DFT results

According to PBEsol, Ti4Mo3Rh (Pmmm) has a B0 of 195 GPa.
According to r2SCAN, Sc(H2PO4)3 (R3c) has a B0 of 51 GPa.
At the PET-OMat-S (machine-learned potential) level, triclinic NaAg2BiBr3Cl3 (P1, no. 1) shows a B0 of 17 GPa.
At the MS2 level, eta-TiNi3 (P63/mmc, no. 194) shows a B0 of 219 GPa.
At the r2SCAN level, monoclinic CaZn3O4 (Cm, no. 8) shows a B0 of 123 GPa.
According to r2SCAN, CeTiGe (I4/mmm) has a B0 of 73 GPa.
According to r2SCAN, hexagonal TaWIr6 (P-6m2, no. 187) has a B0 of 366 GPa.
At the r2SCAN level, ZnGeAsP (I212121) shows a B0 of 77 GPa.
According to r2SCAN, rocksalt gallium monoarsenide has a B0 of 82 GPa. When GaAs (F-43m) is measured, the bulk modulus is 74.8 GPa.
At the PBEsol level, orthorhombic Ta2Nb2AsSb3 (Pmm2, no. 25) shows a B0 of 151 GPa.
At the r2SCAN+rVV10 level, trigonal CoRhBi2 (P-3m1, no. 164) shows a B0 of 93 GPa.
At the MACE-MPA-0 (machine-learned potential) level, rhombohedral FeRu2In (R-3m, no. 166) shows a B0 of 186 GPa.